Simulation summary

compound	space group	theory	remark	ratio of bulk to shear moduli (K/G)	compressional wave velocity [km s⁻¹]	transverse speed of sound [km s⁻¹]	average acoustic velocity [km s⁻¹]	T$_{Debye}$ [K]	glass limit of κ$_{lat}$ [W/m-K]	observed
W2Mo5	C2/m	r2SCAN	metallic, and in good metals electrons carry most of the heat	2.09	6.05	3.27	3.65	434	1.1	-
La2NiS	Cmcm	r2SCAN	metallic, and in good metals electrons carry most of the heat	2.55	3.79	1.92	2.16	220	0.50	-
Pb$_3$Sr	Pm-3m	r2SCAN	metallic, and in good metals electrons carry most of the heat	1.86	2.70	1.51	1.68	159	0.32	Debye temperature 135 K (by heat capacity, on a polycrystal)
LaMn2B6	Immm	r2SCAN	metallic, and in good metals electrons carry most of the heat	1.08	8.46	5.44	5.98	835	2.4	-
AgZr$_2$Y	P4mm	r2SCAN	metallic, and in good metals electrons carry most of the heat	2.10	4.42	2.39	2.67	276	0.62	-
W$_7$Ta	R-3m	r2SCAN	metallic, and in good metals electrons carry most of the heat	2.11	5.14	2.77	3.09	365	0.93	-
Rh$_2$LaSb	R-3m	r2SCAN	metallic, and in good metals electrons carry most of the heat	3.61	3.83	1.72	1.94	208	0.52	-
V6FeRh	Cmmm	r2SCAN	metallic, and in good metals electrons carry most of the heat	2.30	6.08	3.19	3.57	452	1.3	-
Al$_4$Zn$_4$Sr$_3$	I-43m	r2SCAN	metallic, and in good metals electrons carry most of the heat	1.75	4.61	2.62	2.91	305	0.68	-
InTlP$_2$Se$_6$	P-1	r²SCAN+rVV10	-	1.78	2.72	1.54	1.71	171	0.36	-
AlCrW$_2$	Immm	r2SCAN	metallic, and in good metals electrons carry most of the heat	1.65	5.57	3.23	3.58	435	1.1	-
europium sesquioxide	C2/m	r2SCAN	-	2.28	4.92	2.59	2.90	352	0.94	Eu2O3 (phase not stated): longitudinal speed of sound 5181 m/s, or 5.181 km/s (from Debye sound velocity with bulk modulus 147 GPa and density 7.42 g/cm3, nuclear resonant inelastic scattering), transverse speed of sound 2296 m/s (from Debye sound velocity with bulk modulus 147 GPa and density 7.42 g/cm3, nuclear resonant inelastic scattering)
ZnCa$_2$Sb$_2$	Pnma	r²SCAN+rVV10	-	1.46	3.99	2.39	2.64	260	0.53	-
Mn$_3$Nb$_2$Ta	P4/mmm	r2SCAN	metallic, and in good metals electrons carry most of the heat	2.11	6.13	3.31	3.69	454	1.2	-
AlZr$_2$Ge$_3$	Amm2	r2SCAN	metallic, and in good metals electrons carry most of the heat	1.41	5.90	3.56	3.94	446	1.0	-
HfZn2Ga5	C2/m	r2SCAN	metallic, and in good metals electrons carry most of the heat	2.38	3.94	2.05	2.29	267	0.68	-
ZnPt$_2$Sc$_3$	P-3m1	r2SCAN	metallic, and in good metals electrons carry most of the heat	2.79	4.49	2.21	2.48	282	0.72	-
ZrSc$_6$Se$_8$	Fm-3m	r2SCAN	metallic, and in good metals electrons carry most of the heat	1.70	5.23	3.00	3.34	358	0.81	-
NiSc$_2$P	Amm2	r2SCAN	metallic, and in good metals electrons carry most of the heat	1.65	6.91	4.00	4.44	517	1.3	-
CaPdP2O7	Imma	r2SCAN	-	2.04	5.87	3.20	3.56	456	1.3	-
Ga$_2$ZnTe$_3$S	P1	r²SCAN+rVV10	-	1.65	3.70	2.14	2.37	234	0.48	-
P2S3	P21/c	r²SCAN+rVV10	-	1.59	3.99	2.34	2.59	273	0.60	-
ThAgRbS$_3$	Cmcm	r²SCAN+rVV10	-	1.62	3.45	2.01	2.23	222	0.46	-
Hf3TiRh2	P4/mmm	r2SCAN	metallic, and in good metals electrons carry most of the heat	2.72	4.36	2.16	2.43	276	0.70	-